First-principles data

crystal & space group & system & theory & remark & result & lab value \\
\hline
BiSnIrO6 & P-31c, #163 & - & r2SCAN meta-GGA & - & bulk modulus 126 GPa & - \\
CsCoO2 & Cmce, #64 & - & r2SCAN+U & - & enthalpy of formation -1.41 eV/atom & - \\
InSb2S4Cl & C2/m, #12 & - & r2SCAN+rVV10 & - & average Bader volume per In atom 14.9 Å3; average Bader volume per Sb atom 22.1 Å3; average Bader volume per S atom 25.9 Å3; average Bader volume per Cl atom 30.9 Å3 & - \\
Rb2Al2Si3O10 & Fdd2, #43 & - & r2SCAN meta-GGA & - & elastic constant C44 20.4 GPa; elastic constant C55 18.2 GPa; elastic constant C66 40.2 GPa & - \\
hexagonal La2O3 & P-3m1 & - & r2SCAN meta-GGA & - & energy above hull (E_hull) 0.0 meV atom⁻¹; E_coh 6.96 eV/atom; volumetric mass density 6.58 g/cm³ & cohesive energy 7.03 eV per atom (with the zero-point motion left in, extrapolated to 0 K, from enthalpies of formation and atomisation), density 6.51 g/cm³ (approximate) \\
CoTa2S5 & Cmcm, #63 & - & r2SCAN+rVV10 & - & area-normalized exfoliation energy 19.5 meV/Å^2; exfoliation energy E_exf 62 meV atom⁻¹; monolayer ionization potential 5.74 eV & - \\
Rh7Sb & Fm-3m, #225 & - & r2SCAN meta-GGA & - & Fermi-level density of states 1.03 per eV per atom & - \\
ScZrCoNiAs2 & R3m, #160 & - & r2SCAN with the gap of HSE06, with independent particles & - & optical constant k of the film at 365 nm 2.38; refractive index n of the film at 365 nm 4.09 & - \\
LuIn2Sn & P4/mmm, #123 & - & r2SCAN meta-GGA & - & volumetric mass density 8.96 g/cm³; energy above the convex hull of competing phases 26 meV atom⁻¹; E_coh 3.48 eV/atom; DOS at E_F 0.43 per eV per atom & - \\
LuRuB4 & Pbam, #55 & - & r2SCAN meta-GGA & - & nearest-neighbour B–B distance 1.72 angstrom; d_NN(Ru–B) 2.23 angstrom; d_NN(Lu–B) 2.59 angstrom & - \\
MnPt2Pd8 & C2/m & spins alternating (110) planes & DFT (PBEsol) & - & net magnetization 0.00 Bohr magnetons per atom & - \\
Ag2NiF4 & Pbam, #55 & - & r2SCAN+U & - & lattice vibrational free energy at 50 K 39 meV atom⁻¹; lattice vibrational free energy at 100 K 35 meV atom⁻¹; lattice vibrational free energy at 200 K 17 meV atom⁻¹; lattice vibrational free energy at 298 K -10 meV atom⁻¹; lattice vibrational free energy at 600 K -136 meV atom⁻¹; lattice vibrational free energy at 1000 K -361 meV atom⁻¹ & - \\
SrCaMgAs2 & Cmc21, #36 & - & r2SCAN+rVV10 & - & elastic constant C44 29.6 GPa; elastic constant C55 39.6 GPa; elastic constant C66 44.7 GPa & - \\
Ca4P2O(101) (I4/mmm)/Ag3PSe4(010) (Pmn21) junction & - & - & r2SCAN+rVV10 with HSE06 band edges & - & valence-band edge of Ca4P2O above that of Ag3PSe4 0.52 eV; conduction-band edge of Ca4P2O above that of Ag3PSe4 1.23 eV & - \\
Ca3Bi2Te6 & R-3m, #166 & - & r2SCAN+rVV10 & - & volumetric mass density 5.88 g/cm³; energy above the convex hull of competing phases 15 meV atom⁻¹; E_coh 3.59 eV/atom & - \\
K as an interstitial at the interface of SiO2 on Si(001), graded model & - & 1.69×10¹⁴ per cm² & r2SCAN meta-GGA & a lone dopant may differ; an idealized interface; this method failed its lab check & energy of segregation from the silicon interior to the interface -5.68 eV & - \\
(10-12)-oriented hexagonal SrNiO3 surface & - & top layer 2 O, then SrO & r2SCAN+U & - & work function Φ 5.33 eV & - \\
La5Pd2In & I4/mcm, #140 & - & r2SCAN meta-GGA & - & average Bader charge of La 1.06 e; average Bader charge of Pd -1.70 e; average Bader charge of In -1.89 e & - \\
KLiCoO3 & Cmcm, #63 & - & r2SCAN+U shifted to the HSE06 gap & - & refractive index along the a axis at 589 nm 2.61; refractive index at 589 nm for light polarized along b 2.27; refractive index n in the crystallographic c direction at λ = 589 nm 2.70 & - \\
Sr6Bi3O & Cmc21, #36 & - & r2SCAN+rVV10 & - & bare plasma frequency ω_pl 1.57 eV; r.m.s. Fermi speed 3.08 ×10⁵ m/s; product of resistivity and mean free path 65.6 ×10⁻¹⁶ Ω m²; lowest free-carrier plasma energy 1.04 eV; largest principal value of ω_p 2.20 eV; electrical resistivity times electron mean free path (ρ·λ) for transport along the best axis 34.7 ×10⁻¹⁶ Ω m² & - \\
BaNiSbH2 & P63/mmc, #194 & - & r2SCAN meta-GGA & - & Ba 5d projected DOS at the Fermi level (states/eV per Ba atom) 0.22; Ni 3d projected DOS at the Fermi level (states/eV per Ni atom) 0.48; Sb 5s projected DOS at the Fermi level (states/eV per Sb atom) 0.016; Sb 5p projected DOS at the Fermi level (states/eV per Sb atom) 0.73; H 1s projected DOS at the Fermi level (states/eV per H atom) 0.044 & - \\
InGa2Al2As5 & I-4m2, #119 & -3% axial strain in the [110] direction & DFT (PBEsol) & without LO-TO splitting & highest phonon wavenumber at q = 0 (without LO–TO splitting) 380 cm⁻¹ & - \\
Ac4AsS3 & Cmmm & - & r2SCAN meta-GGA & - & volume per atom 29.6 Å³/atom & - \\
Mg2PtAg & Pmmm, #47 & - & r2SCAN meta-GGA & - & Fermi-level density of states 0.30 per eV per atom & - \\